Simulation summary

Crystal & Symmetry & lab value & Method & Remark & B/G & Longitudinal sound velocity [km s⁻¹] & v$_{t}$ [km s⁻¹] & Mean sound speed [km s⁻¹] & Θ$_{D}$ [K] & Minimum lattice thermal conductivity κ$_{min}$ [W m-1 K-1] \\
\hline
NiV$_{3}$(PO$_{4}$)$_{6}$ & P1 & - & r²SCAN+U & - & 1.63 & 6.09 & 3.54 & 3.93 & 506 & 1.4 \\
FeCu5 & C2/m & - & r2SCAN & metallic, and in good metals electrons carry most of the heat & 2.78 & 5.15 & 2.54 & 2.85 & 375 & 1.1 \\
MnAlW2O8 & Pc & - & r²SCAN+U & - & 2.21 & 6.32 & 3.36 & 3.75 & 507 & 1.5 \\
Sr$_{2}$(SO$_{3}$)(SO$_{4}$) & Cm & - & r2SCAN & - & 2.10 & 4.18 & 2.25 & 2.51 & 304 & 0.79 \\
Ca$_{5}$AuGa$_{4}$ & P4/mmm & - & r2SCAN & metallic, and in good metals electrons carry most of the heat & 1.57 & 4.21 & 2.47 & 2.74 & 282 & 0.61 \\
AgGaTe$_{2}$ & I$\bar{4}$2d & longitudinal speed of sound = 2.99 km/s, Debye temperature = 212 K (chalcopyrite) & r²SCAN+rVV10 & - & 2.82 & 3.49 & 1.71 & 1.92 & 184 & 0.40 \\
Ti$_{2}$AgAu & P4mm & - & r2SCAN & metallic, and in good metals electrons carry most of the heat & 2.28 & 4.77 & 2.51 & 2.80 & 326 & 0.83 \\
C13H18N4S & P-1 & - & r²SCAN+rVV10 & - & 2.76 & 3.45 & 1.71 & 1.92 & 274 & 0.88 \\
CrTeS & P3m1 & - & r²SCAN+rVV10 & metallic, and in good metals electrons carry most of the heat & 2.48 & 3.33 & 1.71 & 1.91 & 203 & 0.48 \\
CuTh$_{2}$(PO$_{4}$)$_{3}$ & C2/c & - & r2SCAN & - & 2.89 & 5.57 & 2.71 & 3.04 & 377 & 1.1 \\
Ta$_{3}$O$_{8}$ & Pmma & - & r2SCAN & metallic, and in good metals electrons carry most of the heat & 2.40 & 6.27 & 3.24 & 3.63 & 455 & 1.3 \\
C$_{16}$H$_{14}$CdO$_{7}$ & P$\bar{1}$ & - & r²SCAN+rVV10 & - & 2.19 & 4.64 & 2.47 & 2.76 & 396 & 1.2 \\